Computed values

Crystal, Symmetry, Functional, Result, experiment
rhombohedral Zn2PdLi6, #166, the RPA on formation and cohesion (on r2SCAN's orbitals), cohesive energy E_coh from ACFDT-RPA 1.79 eV/atom; formation energy E_f at the RPA level -0.19 eV/atom, -
orthorhombic NiCaAs2, #63, the RPA on formation and cohesion (on r2SCAN's orbitals), cohesive energy E_coh from ACFDT-RPA 3.54 eV/atom, -
orthorhombic IrGe, #62, the RPA on formation and cohesion (on r2SCAN's orbitals), cohesive energy E_coh from ACFDT-RPA 5.87 eV/atom; formation energy E_f at the RPA level -0.32 eV/atom, formation enthalpy -66.21 kJ/mol (direct synthesis calorimetry)
CrIr3, Pm-3m, the RPA on formation and cohesion (on r2SCAN's orbitals), cohesive energy E_coh from ACFDT-RPA 6.60 eV/atom; formation energy E_f at the RPA level -0.259 eV/atom, -